Ba₂Nb₅O₉ in P4/mmm, tetragonal by PBEsol+DMFT at 600 K → magnetic-ion share of the DMFT DOS at the gap edge where that share is smaller (0 if gapless or if a wide band sets the gap) 0.00 %
P2Se in P21/m, at 600 K by r2SCAN+rVV10 → a-axis κph within one 100 nm crystallite 1.7 W/mK, lattice thermal conductivity along the b axis within a single 100 nm grain 7.5 W/mK, intragrain lattice thermal conductivity along c for a grain size of 100 nm 0.59 W/mK
cubic hafnium(IV) nitride by HSE06 → calculated min. direct gap 1.961 eV [measured: band gap 2.05 eV (soft X-ray absorption and emission spectroscopy)]
Au2SnBi in Pmmn by r2SCAN+rVV10 → shear modulus μ 20.9 GPa, elastic modulus (E) 58.4 GPa, Poisson's ratio σ 0.39, ρ_calc 12.5 g cm⁻³, bulk modulus 92.1 GPa, universal anisotropy index A^U 1.4
Sn3SeS3 in P21/m by r2SCAN+rVV10 → C_abs/V of a small sphere in water (400–700 nm) 6.8 μm²/μm³, C_abs/V of a small sphere in water (700–1350 nm) 1.6 μm²/μm³
KAlS₂ in C2/c, monoclinic, neutral sulfur monovacancy, 32-atom simulation cell, with respect to the elemental phases by MACE-MPA-0 (machine-learned potential) → formation enthalpy 3.7 eV
ScAlTeO₆ in P3̄1c, trigonal, temperature: 300 K by r2SCAN → a-axis κph within one 100 nm crystallite 8.9 W/mK, lattice thermal conductivity along the b axis within a single 100 nm grain 8.9 W/mK, intragrain lattice thermal conductivity along c for a grain size of 100 nm 6.5 W/mK
SrIrAl₄ in Pmma, orthorhombic by r2SCAN → Sr 4d contribution to N(EF) in states per eV per Sr atom 0.25, Ir 5d contribution to N(EF) in states per eV per Ir atom 0.24, Al 3p contribution to N(EF) in states per eV per Al atom 0.25